Simulation summary

Sr<sub>3</sub>O<sub>2</sub>(SO<sub>4</sub>) (P-1, No. 2) by PET-MAD, harmonic, on a structure that the potential relaxed and DFT didn't → first phononic band gap edge ratio from a machine-learned interatomic potential (upper/lower, 1 when there is no gap) 1.16, MLIP zero-point energy E<sub>ZPE</sub> 66.9 meV per atom, vibrational contribution to the entropy at T = 298 K (ML potential) 247 J/(mol K)
antiperovskite Pr<sub>3</sub>InN (Pm-3m, No. 221) by r2SCAN+rVV10 → distance to the convex hull 0.0 meV per atom, DOS at the Fermi level 0.35 per eV per atom, bare electronic specific heat coefficient γ 4.15 mJ/(mol K²), mass per unit volume 7.07 g/cm^3
Ag<sub>5</sub>Au<sub>4</sub>Sb (P-1, No. 2) by DFT-r2SCAN → distance to the convex hull 49 meV per atom, energy of cohesion 3.08 eV/atom, DOS at the Fermi level 0.24 per eV per atom, bare electronic specific heat coefficient γ 5.8 mJ/(mol K²), mass per unit volume 13.27 g/cm^3, formation energy with SOC -0.015 eV/atom
Ba<sub>3</sub>Ga<sub>5</sub> (Cmcm, No. 63) by DFT-r2SCAN → distance to the convex hull 31 meV per atom, energy of cohesion 3.06 eV/atom, DOS at the Fermi level 0.44 per eV per atom, bare electronic specific heat coefficient γ 8.40 mJ/(mol K²), mass per unit volume 5.42 g/cm^3
MgIn<sub>2</sub>Ge (P4/mmm, No. 123) by DFT-r2SCAN → distance to the convex hull 179 meV per atom, energy of cohesion 2.55 eV/atom, DOS at the Fermi level 0.42 per eV per atom, bare electronic specific heat coefficient γ 4.00 mJ/(mol K²), mass per unit volume 6.08 g/cm^3
Au4Ni (I4/mmm) by PBEsol+DMFT → Sommerfeld constant 9.020 mJ/(mol K²)
Co<sub>5</sub>GaB<sub>2</sub> (Immm, No. 71) by DFT-r2SCAN → distance to the convex hull 76 meV per atom, energy of cohesion 4.97 eV/atom, DOS at the Fermi level 0.44 per eV per atom, bare electronic specific heat coefficient γ 8.40 mJ/(mol K²), mass per unit volume 8.13 g/cm^3
Ti3Co3RuAl (C2221) by PBEsol+DMFT → Sommerfeld constant 29.760 mJ/(mol K²)
Co<sub>2</sub>PtSnGe (Amm2, No. 38), at 6 GPa by PBEsol+DMFT → Sommerfeld constant 48.485 mJ/(mol K²)
LiBaAgGeS<sub>4</sub> (I-4, No. 82) by DFT-r2SCAN → 50 K vibrational entropy 38.4 J/(mol K), 100 K vibrational entropy 98.4 J/(mol K), 200 K vibrational entropy 196.0 J/(mol K), 298 K vibrational entropy 265.6 J/(mol K), 600 K vibrational entropy 397.6 J/(mol K), 1000 K vibrational entropy 498.4 J/(mol K)
NiPtSi<sub>2</sub> (P2<sub>1</sub>/m, No. 11) by DFT-r2SCAN → distance to the convex hull 0.0 meV per atom, energy of cohesion 5.51 eV/atom, DOS at the Fermi level 0.34 per eV per atom, bare electronic specific heat coefficient γ 3.20 mJ/(mol K²), mass per unit volume 9.51 g/cm^3, formation energy with SOC -0.580 eV/atom
YAlGe (I4/mmm, No. 139) by DFT-r2SCAN → distance to the convex hull 29 meV per atom, energy of cohesion 4.56 eV/atom, DOS at the Fermi level 0.41 per eV per atom, bare electronic specific heat coefficient γ 2.94 mJ/(mol K²), mass per unit volume 5.15 g/cm^3
MgPd<sub>2</sub>As (Pnma, No. 62) by DFT-r2SCAN → distance to the convex hull 15 meV per atom, energy of cohesion 3.77 eV/atom, DOS at the Fermi level 0.27 per eV per atom, bare electronic specific heat coefficient γ 2.52 mJ/(mol K²), mass per unit volume 7.78 g/cm^3
laitakarite (Bi<sub>4</sub>Se<sub>3</sub>) by r2SCAN+rVV10, harmonic → r²SCAN maximum phonon frequency ω<sub>max</sub> 167 cm-1, harmonic vibrational entropy at 298 K from r2SCAN 341.6 J/(mol K), r2SCAN+vdW most imaginary phonon frequency (negative, or 0 if there are no imaginary modes) 0 cm-1; vs experiment: standard entropy = 391 J/(mol K) (powder, 298 K, EMF of concentration cells)
a-B<sub>47</sub>C<sub>7</sub>N<sub>46</sub> (density 3.114 g/cm³) by r2SCAN+rVV10 (remark: a learned potential made the glass; the glass is under strong stress) → vibrational contribution to the entropy at 300 K 0.618 k_B per atom, vibrational zero-point energy 152 meV per atom
LaAuAs<sub>2</sub> (P4/nmm, No. 129) by DFT-r2SCAN → distance to the convex hull 34 meV per atom, energy of cohesion 4.18 eV/atom, DOS at the Fermi level 0.23 per eV per atom, bare electronic specific heat coefficient γ 2.20 mJ/(mol K²), mass per unit volume 8.95 g/cm^3, formation energy with SOC -0.908 eV/atom